DFT results

* K2PdSe2 (Cmc21): DFT-r2SCAN volume per atom 27.9 Å³/atom
* Tl3B3Se10 (P-1): DFT-r2SCAN volume per atom 26.2 Å³/atom [experiment: volume 24.92 Å³/atom (diffraction)]
* Li2SrNbF8 (I-4): DFT-r2SCAN volume per atom 12.0 Å³/atom
* LuBiO3 (R3c): r2SCANh volume per atom 15.3 Å³/atom
* ordered PbGe0.25Sn0.75 (P-43m): DFT-r2SCAN volume per atom 37.0 Å³/atom
* Sc5InGa2 (I4/mcm): DFT-r2SCAN volume per atom 21.9 Å³/atom
* Mg4La2PtAg (Amm2): DFT-PBEsol volume per atom 23.6 Å³/atom
* SrAl2O(BO3)2 (R32): DFT-r2SCAN volume per atom 13.9 Å³/atom [experiment: volume 13.84 Å³/atom (diffraction)]